First-principles data

NaCl-type zirconium monoboride
functional: DFT-PBEsol
mean linear thermal expansion coefficient at 300 K (full QHA, PBEsol): 5.9 10⁻⁶/K
PBEsol percentage of the other modes' thermal expansion cancelled at 300 K by phonons that stiffen on expansion: 0.0 %

LaHTe (P-6m2)
functional: hybrid DFT (HSE06)
calculated E<sub>gap</sub>: 2.5 eV

Li<sub>2</sub>RhPdH (No. 129)
functional: DFT (r2SCAN)
mass density: 6.96 g/cc
energy of cohesion: 3.25 eV per atom
DOS at E<sub>F</sub>: 0.31 per eV per atom

half-Heusler yttrium platinum antimonide, +2% (001) biaxial strain
functional: r²SCAN+SOC
minimum optical phonon frequency ω<sub>min</sub> at the Γ point (imaginary modes negative): 115.5 cm^-1

ZrAg<sub>5</sub> (No. 216)
functional: EAM (force field)
minimum optical phonon frequency ω<sub>min</sub> at the Γ point (imaginary modes negative): -31.82 cm^-1

Cs<sub>2</sub>RbMnCl<sub>6</sub> (No. 14)
functional: r²SCAN+rVV10
remark: the magnetic order is undecided
magnetization M: 0.4 μB/atom

alpha-magnesium metal
functional: DFT (r2SCAN)
ab-plane electron-phonon resistivity at 300 K: 4.324 μΩ-cm
phonon-limited resistivity along the c axis at 300 K: 3.862 μΩ-cm
electron-phonon coupling constant λ: 0.229
electron mean free path at 300 K: 26.92 nm
experiment: resistivity = 4.5 μΩ cm (hexagonal, single crystal, in the basal plane, 298 K), resistivity = 3.77 μΩ cm (single crystal, along c, 291 K), electron–phonon coupling constant = 0.35

NaAu<sub>2</sub>Al<sub>2</sub> (No. 139)
functional: DFT (r2SCAN)
mass density: 7.56 g/cc
energy of cohesion: 3.33 eV per atom
DOS at E<sub>F</sub>: 0.36 per eV per atom

L21 SmAg₂In
functional: PBEsol, harmonic
PBEsol highest phonon frequency ω<sub>max</sub>: 151 cm^-1
largest imaginary phonon frequency (PBEsol, given as negative, 0 if none): 0 cm^-1
lowest non-acoustic phonon frequency at Γ using the PBEsol functional (negative values denote imaginary modes): 91 cm^-1

cubic Laves phase yttrium dialuminide
functional: DFT (r2SCAN)
mass density: 3.92 g/cc
signed distance to the hull of all other phases (positive above): -93 meV atom⁻¹
energy of cohesion: 4.35 eV per atom
DOS at E<sub>F</sub>: 0.60 per eV per atom
experiment: density = 3.933 g/cm³ (X-ray density)

BeP<sub>2</sub>O<sub>4</sub>F<sub>4</sub> (No. 122)
functional: DFT (r2SCAN)
calculated E<sub>gap</sub>: 6.9 eV

LaCu<sub>2</sub>Si<sub>2</sub> (No. 139)
functional: rev-vdW-DF2
density of electronic states g(E) within roughly 0.2 eV on either side of the Fermi level: 0.284 states/eV per atom

Ni<sub>2</sub>TiSn (No. 225)
functional: DFT-PBE
enthalpy of formation: -0.4 eV per atom
experiment: formation enthalpy = -187 kJ/mol (298 K, direct reaction calorimetry)

MgZrOsSn (No. 216)
functional: DFT (r2SCAN)
mass density: 9.87 g/cc
energy of cohesion: 5.00 eV per atom

D022 titanium trialuminide (No. 139), +1.5% (001) biaxial strain
functional: EAM (force field)
remark: doubtful: it relaxed to a cell whose proportions differ from the given one's by over 8%; without LO-TO splitting
highest-frequency Γ mode without LO–TO splitting: 383 cm^-1

BaCa<sub>2</sub>P<sub>2</sub> (No. 164)
functional: r²SCAN, with polar phonons by Feynman's polaron
electron large-polaron effective mass: 0.823 m_e

K<sub>3</sub>FeNi<sub>2</sub>F<sub>9</sub> (No. 194)
functional: PBE+U
lattice parameter a: 5.894 Å
c: 14.38 Å

TiCu<sub>2</sub>P<sub>2</sub> (No. 164), (01-11) surface
functional: learned potential, on a structure that it relaxed and DFT didn't
MLIP adsorption energy E<sub>ads</sub> of H at the MLIP-relaxed geometry: 0.45 eV
OH adsorption energy from relaxation with a machine-learned potential: -0.11 eV
difference in adsorption energies (H minus OH) from geometry optimisation with a machine-learned force field: 0.56 eV

Sc2O2Se (P-3m1)
functional: DFT (r2SCAN)
enthalpy of formation: -3.2 eV per atom

MnTiI<sub>5</sub> (No. 12)
functional: r²SCAN+U+rVV10
enthalpy of formation: -0.9 eV per atom

LiCaBi (No. 129)
functional: mBJ
mBJ-calculated energy gap E<sub>g</sub>: 1.16 eV

fluorite cadmium(II) fluoride
functional: r²SCAN+rVV10 with independent particles and HSE06's gap, where absorption reaches 1 per μm
remark: by direct transitions alone, 0.78 eV above the indirect gap
photon energy at α = 1 × 10⁴ cm⁻¹: 6.04 eV

titanium (Ti) (No. 191)
functional: DFT (r2SCAN)
bulk modulus: 119 GPa
experiment: bulk modulus = 107 GPa (equation of state from high pressure-temperature diffraction)

MgCoF<sub>6</sub> (No. 14)
functional: r²SCAN+U
remark: the magnetic order is undecided
maximum local magnetic moment: 0.88 μB
magnetization: 0.13 T
E(lowest non-FM order) − E(FM): 0.0 meV per magnetic atom

rhombohedral chromium(III) bromide
functional: r²SCAN+rVV10 fit to orders, mean field
Curie temperature T<sub>C</sub> in the mean-field approximation (energy-mapping method): 76 K

Zn<sub>3</sub>HgS<sub>4</sub> (No. 215)
functional: Stillinger-Weber (force field)
cell volume per atom: 21 Å³ per atom

rhombohedral BFO
functional: r²SCAN+U
mass density: 8.29 g/cc
signed distance to the hull of all other phases (positive above): 4 meV atom⁻¹
experiment: density = 8.33 g/cm³ (rhombohedral R3c, powder, X-ray density, XRD Rietveld)

Li<sub>2</sub>BC (No. 194)
functional: r²SCAN+rVV10
plasma energy (minimum over polarisation directions): 2.73 eV
α<sub>sol</sub> (flat surface): 39 %
−ε′/ε″ (633 nm): 5.37
reflectance (633 nm): 66 %

hcp potassium metal (No. 194)
functional: DFT-PBEsol
remark: doubtful
average nearest-neighbour interatomic distance: 4.645 Å
lattice parameter a: 4.652 Å
c: 7.579 Å
min. NN distance for K: 4.645 Å

orthorhombic CaCl2 (Pnnm)
functional: DFT-PBEsol
ε(0): 7
experiment: static permittivity = 10.5 (deformed rutile)

GaBP<sub>2</sub> (No. 160), +1% (0001) biaxial strain
functional: PBE+D3(BJ)
bulk modulus: 101 GPa

disodium ditungstate (Na<sub>2</sub>W<sub>2</sub>O<sub>7</sub>) (No. 64)
functional: r²SCAN+rVV10
mass density: 5.65 g/cc
signed distance to the hull of all other phases (positive above): 7 meV atom⁻¹
energy of cohesion: 5.89 eV per atom